DFT results

r²SCAN+D3(BJ) predicts that trigonal Re1 S2 Te2 W1 [P3̄m1] has a mean atomic volume of 20.8 Å3/atom. r²SCAN+rVV10 gives monoclinic manganese(II) bromide (MnBr₂) [C2/m] a mean atomic volume of 26.5 Å3/atom. r²SCAN predicts that Ho2Ni2Sn [P4/mbm] has a mean atomic volume of 19.2 Å3/atom. r²SCAN predicts that a random substitutional alloy of ZnTiₓGe₁₋ₓO₃ (x = 0.75) [R3̄] has a mean atomic volume of 10.2 Å3/atom. PET-OMAD-S+D3(BJ) (machine-learned potential) predicts that triclinic Al2 C6 Cl10 N2 S4 [P1̄] has a mean atomic volume of 20.6 Å3/atom. As measured, Al2 C6 Cl10 N2 S4 (P-1) has a volume of 22.63 Å³/atom (293 K, diffraction). BEEF-vdW predicts that TaNi6Cd [P4/mmm] (-2% biaxial strain in the (001) plane) has a mean atomic volume of 12.6 Å3/atom. r²SCAN predicts that In4GaAs4Sb [R3m] has a mean atomic volume of 28.7 Å3/atom. PET-OMat-S+D3(BJ) (machine-learned potential) gives CaAl2C2 [P-3m1] (at 8 GPa) a mean atomic volume of 12.1 Å3/atom. r²SCAN+rVV10 predicts that triclinic C₉H₁₄GdN₃O₁₀ [P1̄] has a mean atomic volume of 9.2 Å3/atom. TM gives orthorhombic Ag1 Cu1 Fr2 O4 [Amm2] a mean atomic volume of 23.8 Å3/atom. r²SCAN gives orthorhombic Be1 Hf1 [Cmcm] a mean atomic volume of 15.5 Å3/atom. r²SCAN predicts that tetragonal Ge2 Hf1 Ti2 V1 [P4̄m2] has a mean atomic volume of 16.6 Å3/atom. GGA-PBEsol predicts that monoclinic Ga1 O4 Os1 [P2₁/c] (biaxially strained by +0.5% in the (100) plane) has a mean atomic volume of 10.5 Å3/atom. MACE-MPA-0 (machine-learned potential) gives cubic iron (Fe) [Fm3̄m] a mean atomic volume of 10.3 Å3/atom. Measurements on Fe (Fm-3m) find a volume of 11.58 Å³/atom (diffraction). r²SCAN gives orthorhombic B2 Mo2 V1 [Cmmm] a mean atomic volume of 10.9 Å3/atom. MACE-MPA-0 (machine-learned potential) predicts that hexagonal Co1 La1 [P6₃/mmc] (biaxially strained by -0.5% in the (0001) plane) has a mean atomic volume of 22.3 Å3/atom. LDA predicts that hexagonal Ba1 Mg3 Se4 [P6₃/mmc] has a mean atomic volume of 22.7 Å3/atom. r²SCAN-L predicts that rhombohedral ordered Mg₀.₅Cd₀.₂₅Zn₀.₂₅O [R3m] (uniaxial strain ∥ [0001]: +3%) has a mean atomic volume of 10.6 Å3/atom. PET-OMat-S (machine-learned potential) gives triclinic Pd1 Ta5 [P1̄] a mean atomic volume of 17.8 Å3/atom. r²SCAN+rVV10 predicts that trigonal Co1 I1 Tm1 [P3̄m1] has a mean atomic volume of 25.6 Å3/atom. r²SCAN gives trigonal Mn2 Ni1 Sb6 [P3̄1m] a mean atomic volume of 23.4 Å3/atom. r²SCAN gives cubic ordered Hf₀.₅Zr₀.₅Ru [Fm3̄m] a mean atomic volume of 17.1 Å3/atom. r²SCAN predicts that monoclinic ordered Si₀.₅Sn₀.₅ [Cm] (biaxially strained by -1% in the (001) plane) has a mean atomic volume of 29.0 Å3/atom. r²SCAN+rVV10 predicts that rhombohedral Hf1 I6 Na2 [R3̄] has a mean atomic volume of 37.4 Å3/atom. r²SCAN predicts that LaZn2GeN [Cmcm] has a mean atomic volume of 16.8 Å3/atom. GGA-PBEsol predicts that trigonal Ag2 Ir1 Y3 [P3̄m1] has a mean atomic volume of 21.5 Å3/atom. r²SCAN+rVV10 predicts that triclinic C₈H₇N₅O₂ [P1̄] has a mean atomic volume of 9.9 Å3/atom. In the lab, C8H7N5O2 (P-1) shows a volume of 10.39 Å³/atom (173 K, diffraction). r²SCAN predicts that hexagonal Mg7 Sn1 [P6̄m2] has a mean atomic volume of 22.4 Å3/atom. r²SCAN+rVV10 predicts that monoclinic Cl6 Ga1 Tl5 [C2/m] has a mean atomic volume of 31.2 Å3/atom. rev-vdW-DF2 gives monoclinic ordered Hf₀.₅Zr₀.₅S₁.₇₅Se₀.₂₅ [Cm] a mean atomic volume of 22.6 Å3/atom. HSE predicts that monoclinic Au1 Cs2 H6 In1 [Cm] has a mean atomic volume of 23.3 Å3/atom. HSE gives rhombohedral antimony telluride (Sb₂Te₃) [R3̄c] (uniaxial strain ∥ [11̄00]: -2%) a mean atomic volume of 40.1 Å3/atom. Experimentally, unstrained Sb2Te3 (R-3m) has a volume of 31.24 Å³/atom (diffraction).